SnPb4S5 [R-3m] / HSE06 / calculated VBM–CBM gap: 0.6 eV; vs lab value: Pb0.8Sn0.2S (alloy, Pnma): band gap = 1.22 eV (295 K, diffuse reflectance)
sodium orthosilicate (Na4SiO4) [No. 2] / r2SCAN / calculated VBM–CBM gap: 4.0 eV